{"compound": "Ti₅Mn₄Au intermetallic", "space_group": "P4/mmm", "method": "r2SCAN", "volume [Å³ per atom]": 14.2}
{"compound": "R3m NiS(02-21) on Pnma GeS(100)", "method": "r2SCAN+rVV10", "remark": "this method failed a lab check: work of separation", "work of separation [J/m²]": 0.559}
{"compound": "ordered Rb₀.₅Na₀.₅Hg₂", "space_group": "P6/mmm", "method": "r2SCAN", "interband ε2 (0.5 eV)": 1.8, "interband ε2 (0.75 eV)": 1.1, "interband ε2 (1 eV)": 0.87, "interband ε2 (1.25 eV)": 6.1, "interband ε2 (1.5 eV)": 17, "interband ε2 (2 eV)": 11}
{"compound": "BaTe4O9", "space_group": "C2/c", "system": "La on Ba's site", "method": "HSE06", "transition level above valence band (+1/-1) [eV]": 3.20, "transition level below conduction band (+1/-1) [eV]": 1.10}
{"compound": "silver manganese tin selenide (AgMnSnSe₄)", "space_group": "Imma", "method": "r2SCAN", "remark": "without LO-TO splitting", "highest zone-center phonon [cm⁻¹]": 233}
{"compound": "potassium indium fluoride (KInF₃)", "space_group": "R3", "method": "HSE06", "electron effective mass [electron masses]": 0.72}
{"compound": "Pd6ZnAl", "space_group": "P4/mmm", "method": "r2SCAN", "mean interband ε2 from 800 to 2500 nm": 33}
{"compound": "rock-salt ZnO", "space_group": "Fm-3m", "system": "-1.5% uniaxial strain along [111]", "method": "r2SCAN", "volume [Å³ per atom]": 9.7, "experiment": "unstrained ZnO (P63mc): volume = 11.90 Å³/atom (298 K, diffraction)"}
{"compound": "GeSi₂H", "space_group": "P3̄m1", "method": "HSE06", "calculated band gap [eV]": 1.20}
{"compound": "HfTe2", "space_group": "P63mc", "method": "r2SCAN+rVV10", "interband onset [eV]": 0.83, "plasmonic quality −ε1/ε2 at 633 nm": 0.25, "sunlight absorbed by an opaque piece [%]": 57, "width of hyperbolic range [eV]": 0.00, "mean interband ε2 from 800 to 2500 nm": 8.9}
{"compound": "ZnWO4", "space_group": "P2/c", "system": "Mn substituting for W, 1 in 4", "method": "r2SCAN", "net spin moment of the cell [μB]": 1, "largest spin moment on one atom [μB]": 1.168}
{"compound": "calcium indium iridium oxide (CaInIrO₆)", "space_group": "P3̄1c", "method": "r2SCAN", "sizes of spin moments (with spin-orbit coupling, Ir) [μB]": 0.68, "net spin moment (with spin-orbit coupling) [μB per formula unit]": 1.79}